- CuC2N7H6Cl (P21/c, Z = 4, 293 K, diffraction): unit cell volume (lab-measured) 764 Å³
- Ba2HoPaO6 (Fm-3m, Z = 4, X-ray powder camera): unit cell volume (lab-measured) 665.3 Å³
- HfN (Fm-3m, 8 atoms per cell, experimental value quoted from Structure Reports): unit cell volume (lab-measured) 92.35 Å³
- Nb(FeGe)6 (P6/mmm, Z = 1, powder, neutron diffraction): unit cell volume (lab-measured) 174.2 Å³
- Mo6Co7 (D8_5, R-3m, hexagonal axes, 39 atoms per cell): unit cell volume (lab-measured) 502.1 Å³
- Fe3O4 (P2/m, Z = 1, diffraction): unit cell volume (lab-measured) 73.85 Å³
- YRh (B2 (CsCl type), Pm-3m, 2 atoms per cell, superlattice lines not detected): unit cell volume (lab-measured) 39.55 Å³
- SiC (P63mc, 12 atoms per cell, 300 K, listed as wurtzite, but c matches 6H): unit cell volume (lab-measured) 124.7 Å³
- Fe2W (C14 (MgZn2 type), P63/mmc, 12 atoms per cell): unit cell volume (lab-measured) 150.4 Å³
- HgAl2Se4 (defect chalcopyrite, I-4, 14 atoms per cell, 298 K): unit cell volume (lab-measured) 349.9 Å³
- Zr2SeN2 (P63/mmc, 10 atoms per cell): unit cell volume (lab-measured) 151 Å³
- OsAl (B2, Pm-3m, Z = 1): unit cell volume (lab-measured) 26.97 Å³
- C10H12CdN4O4 (P-1, Z = 1, 298 K, diffraction): unit cell volume (lab-measured) 337.3 Å³
- Mg3B7ClO13 (Pca21, Z = 4, diffraction): unit cell volume (lab-measured) 880.3 Å³
- ErPd3S4 (Pm-3n, Z = 2, powder): unit cell volume (lab-measured) 290.6 Å³
- Si3N4 (α, P31c, 28 atoms per cell, 298 K): unit cell volume (lab-measured) 292.1 Å³